Curie-Weiss temperature: theory against experiment

VSe (P63/mmc). Calculations give -544 K with r²SCAN linear response and -544 K with r2SCAN meta-GGA. Measurements give -2570 K (α).

Li2MnF5 (C2/c). Calculations give -31 K with r²SCAN+U. Measurements give -66 K (powder, magnetic susceptibility).

spinel FeSc2S4. Calculations give -77 K with r2SCAN meta-GGA. Measurements give -45.1 K (from the magnetic susceptibility, on a polycrystal) and -45 K (spinel, approximate value).

CdI2-type CoBr2. Calculations give 4.6 K with r²SCAN+U+rVV10. Measurements give -6 K and -20 K (powder).

o-YMnO3. Calculations give 162 K with r²SCAN+U. In the lab it is -4 K (orthorhombic perovskite, powder, fit above 100 K, Curie-Weiss fit).

spinel MnFe2O4 (Fd-3m). Calculations give -1000 K with r2SCAN meta-GGA. In the lab it is 580 K (spinel, polycrystal, magnetic susceptibility).

Ba4Ir3O10 (P21/c). Calculations give 73 K with r2SCAN meta-GGA. Experiment gives -766 K (single crystal, along a, fit 100-350 K).

Ni2FeO2(BO3) (Pbam). Calculations give -152 K with r²SCAN+U. Measurements give -832 K.

double perovskite NaLa2OsO6. Calculations give -67 K with r2SCAN meta-GGA. Measurements give -74 K (from the magnetic susceptibility).

PdPtF6 (R-3). Calculations give 60 K with r2SCAN meta-GGA. In the lab it is 22 K (LiSbF6 type).

rhombohedral FeF3 (R-3c). Calculations give -566 K with r²SCAN+U fit to orders and -566 K with r²SCAN+U. Experiment gives -600 K (rhombohedral, approximate) and -610 K (crystalline).

LuMn2O5 (Pbam). Calculations give 21 K with r²SCAN+U. In the lab it is -415 K (single crystal, Curie-Weiss fit above 55 K, magnetic susceptibility).

Cs2MnCl4 (I4/mmm). Calculations give -110 K with r²SCAN+U+rVV10 fit to orders. Measurements give -140 K (α (low-temperature, K2NiF4 type), uncertainty 10 K).

rock-salt CoO. Calculations give -198 K with r²SCAN+U fit to orders and -150 K with r²SCAN linear response. Experiment gives -330 K (MgO type).